Calculated properties

Measurements on Li2CdSiO4 (Pnma) find a volume of 11.11 Å³/atom (diffraction). Within DFT-r2SCAN, Li2CdSiO4 (space group I-42m) is found to have a cell volume per atom of 10.7 Å3/atom.

Within rev-vdW-DF2, PbICl (space group #63) is found to have a cell volume per atom of 34.1 Å3/atom.

Experiment gives unstrained NaF (Fm-3m) a volume of 12.49 Å³/atom (341 K, diffraction). Within r2SCAN+D4, rock-salt NaF (-2% [110] uniaxial strain) is found to have a cell volume per atom of 11.8 Å3/atom.

When unstrained Mg2Si (Fm-3m) is measured, the volume is 21.22 Å³/atom (diffraction). cubic Mg2Si (+1% [111] uniaxial strain) was studied in PET-OMAD-S (machine-learned potential), where its cell volume per atom equals 21.2 Å3/atom.

Within DFT-PBE, LaPtPb (space group #189) is found to have a cell volume per atom of 25.4 Å3/atom.

In experiments on Sn (I41/amd), the volume is 27.06 Å³/atom (298 K, diffraction). hexagonal diamond Sn (space group #194) was studied in revTPSS, where its cell volume per atom equals 35.2 Å3/atom.

Within DFT-r2SCAN, PaSe (space group R-3m) (no spin) is found to have a cell volume per atom of 23.6 Å3/atom.

Within WC, D022 VAl3 (space group #139) is found to have a cell volume per atom of 14.5 Å3/atom.

Within DFT-r2SCAN, RuIr (space group P-3m1) is found to have a cell volume per atom of 13.9 Å3/atom.

Within DFT-PBEsol, VRuAs (space group #216) is found to have a cell volume per atom of 15.6 Å3/atom.

CoFeF6 (space group #14) was studied in DFT-PBE, where its cell volume per atom equals 13.8 Å3/atom.

AlMoO4 (space group #12) was studied in DFT (LDA), where its cell volume per atom equals 9.6 Å3/atom.

When unstrained LaC2 (I4/mmm) is measured, the volume is 16.95 Å³/atom (diffraction). tetragonal LaC2 (+2% [110] uniaxial strain) was studied in MACE-MPA-0 (machine-learned potential), where its cell volume per atom equals 17.4 Å3/atom.

RbAgAu2Se2 (space group C2/m) was studied in r2SCAN+rVV10, where its cell volume per atom equals 28.1 Å3/atom.

In experiments on Y2CH2 (P-3m1), the volume is 13.88 Å³/atom (diffraction). Y2CH2 (space group #164) was studied in HSE06+D3, where its cell volume per atom equals 13.4 Å3/atom.

Within DFT-PBE, Mo2Al3 (space group #139) is found to have a cell volume per atom of 15.6 Å3/atom.

Within DFT-r2SCAN, LaRhSeO6 (space group #149) is found to have a cell volume per atom of 12.8 Å3/atom.

Experimentally, MgMoO4 (C2/m) has a volume of 13.23 Å³/atom (293 K, diffraction). MgMoO4 (space group #63) was studied in DFT-r2SCAN, where its cell volume per atom equals 13.1 Å3/atom.

ordered In0.5Al0.5P (space group #156) was studied in r2SCAN+D4, where its cell volume per atom equals 22.8 Å3/atom.

Within r2SCAN+rVV10, Ge2SiC (space group #115) (-3% biaxial strain parallel to (001)) is found to have a cell volume per atom of 15.8 Å3/atom.

Experiment gives CdIn2S4 (Fd-3m) a volume of 22.48 Å³/atom (diffraction). Within r2SCAN+rVV10, CdIn2S4 (space group #227) is found to have a cell volume per atom of 22.9 Å3/atom.

Within DFT-r2SCAN, ScMgAl2 (space group #225) is found to have a cell volume per atom of 18.8 Å3/atom.

GaAl2N3 (space group #156) (-3% biaxial strain parallel to (0001)) was studied in DFT-PBE, where its cell volume per atom equals 10.5 Å3/atom.

K2PdH3 (space group #63) was studied in r2SCAN+rVV10, where its cell volume per atom equals 17.3 Å3/atom.